Reported measurements

[measured] ThAg2 (P6/mmm, 3 atoms per cell, diffraction): volume of the conventional unit cell = 67.96 Å³
[measured] FeCr2S4 (daubreeite, spinel type, Fd-3m, 56 atoms per cell, 298 K, X-ray diffraction): volume of the conventional unit cell = 989.8 Å³
[measured] MgHg2 (MoSi2 type, I4/mmm, Z = 2): volume of the conventional unit cell = 129.6 Å³
[measured] Nb (Im-3m, 2 atoms per cell, powder X-ray diffraction): volume of the conventional unit cell = 35.96 Å³
[measured] TlErTe2 (α-NaFeO2 type, R-3m, hexagonal axes, Z = 3): volume of the conventional unit cell = 412 Å³
[measured] BN (wurtzite, P63mc, 4 atoms per cell, after annealing): volume of the conventional unit cell = 23.73 Å³
[measured] Cs (Im-3m, 2 atoms per cell): volume of the conventional unit cell = 220.9 Å³
[measured] Pr2InGe2 (P4/mbm, Z = 2, X-ray diffraction): volume of the conventional unit cell = 246.6 Å³